- YAgAl2 [Cmcm]: r2SCAN meta-GGA Al quadrupolar coupling constant CQ (absolute value) 3.33 MHz, maximum aluminum nuclear quadrupole resonance (NQR) frequency 0.952 MHz
- Cs2SnHgBr6 [R-3]: mTASK calculated VBM–CBM gap 0.7 eV
- Au2MnSn [P4/mmm]: r2SCAN meta-GGA shear modulus 17.2 GPa, Young's modulus of elasticity 48.9 GPa, transverse contraction ratio 0.42, density 12.5 g/cm^3, hydrostatic bulk modulus 100 GPa, AU 3.5
- Ti2Ta5Mo [I4/mmm]: PBEsol+DMFT largest screened d-shell local moment in the paramagnetic phase 0.271 μB, maximum instantaneous local moment of a d shell 1.727 μB, m*/m_band 1.102
- Te [P3121]: DFT (PBEsol) single-crystal elastic constant C44 45.53 GPa, Voigt-Reuss-Hill Poisson ratio ν_VRH 0.235, polycrystalline longitudinal sound velocity 3.191 km/s, speed of sound (shear waves, polycrystal) 1.878 km/s, θD from the mean sound velocity 195.1 K; vs expt.: C44 32.7 GPa (trigonal, single crystal, 298 K), Poisson's ratio 0.33 (hexagonal), longitudinal speed of sound 2610 m/s, or 2.61 km/s, transverse speed of sound 1.41 km/s (polycrystal, 98% dense, ultrasonic pulse-echo), Debye temperature 153 K (trigonal)
- tetragonal ZnSnAs2(110) on top of cubic InAs(110): r2SCAN+rVV10 (remark: not checked against measurements) barrier height for holes going from ZnSnAs2 to InAs 0.13 eV, barrier height for electrons going from InAs to ZnSnAs2 0.37 eV
- Fe3Co3Ni [R3m]: SevenNet-l3i5 (machine-learned potential) softest optical mode frequency at q = 0 (negative if unstable) 64.41 1/cm
- Ga2GeTe [I-42d], B-on-Ge substitution (B_{Ge}), under the most favorable growth conditions for the defect: r2SCAN+rVV10 with HSE06 band edges defect formation energy ΔHD,q (q = 0, EF = EV) 1.26 eV, defect formation energy ΔHD,q (q = -1, EF = EV) 1.28 eV